| Crystal | Space group | Method | Result | experiment |
|---|---|---|---|---|
| Sc3PtAu2 | P-3m1 | r2SCAN meta-GGA | theoretical band gap 0.00 eV | - |
| MgNaSb | P63mc, #186 | r2SCAN meta-GGA | volume 25.8 Å³/atom | MgNaSb (P4/nmm): volume = 27.57 Å³/atom (diffraction) |
| InTe | Fm-3m | r2SCAN+rVV10 | bulk modulus 50 GPa | bulk modulus = 69.7 GPa (6-coordinate) |
| LiF | Fm-3m | DFT (PBEsol) | bulk modulus 73 GPa | bulk modulus = 69.6 GPa |